First-principles data

We ran PET-OMat-S (machine-learned potential) on ZnAlSbTe in R3m and found that its formation energy from the elements is -0.3 eV per atom. We ran r²SCAN with spin–orbit coupling on electrons as charge carriers in Ca₂P₂Se₆ in No. 14 and found that its absolute Seebeck coefficient S(T = 300 K) at doping level N = 1e+18 cm⁻³ is -611 μV K⁻¹, its absolute Seebeck coefficient S(T = 300 K) at doping level N = 1e+19 cm⁻³ is -413 μV K⁻¹, its absolute Seebeck coefficient S(T = 300 K) at doping level N = 1e+20 cm⁻³ is -226 μV K⁻¹ and its absolute Seebeck coefficient S(T = 300 K) at doping level N = 1e+21 cm⁻³ is -89 μV K⁻¹. Experimentally, AlWO4 (C2/m) has a volume of 9.78 Å³/atom (diffraction). We ran DFT (r2SCAN) on AlWO₄ in No. 12 and found that its mean atomic volume is 10 Å^3/atom. When In₂Ga₃Al₃As₈ in No. 156 (ordered, space group P3m1, 30% unlike pairs) is calculated with hybrid DFT (HSE06), the density is 4.798 g/cc, the average nearest-neighbour interatomic distance is 2.481 angstrom, the lattice constant a is 4.077 angstrom and the unit-cell edge length c is 26.91 angstrom. We ran r²SCAN+rVV10 on PtSn₅Se₄ in No. 139 and found that its shear elastic modulus is 24.9 GPa, its Young's modulus of elasticity is 65.8 GPa, its Poisson ratio (ν) is 0.32, its density is 7.39 g/cc, its bulk modulus B is 61.8 GPa and its elastic anisotropy (universal index) is 2.5. When the (111) surface of Y2NiMnO6 in P21/c (ending in 3 O over O, from the bulk band edges) is calculated with hybrid DFT (HSE06), the surface EA is 4.0 eV. When Ti₃Rh₂Au in No. 123 is calculated with DFT (r2SCAN), the magnetic moment is 0.3 μB per atom. We ran DFT (r2SCAN) on LuAsP₄ in No. 11 and found that its effective electron mass along a* is 0.33 m_0, its electron effective mass along c is 0.40 m_0 and its electron effective mass along [010] is 0.68 m_0.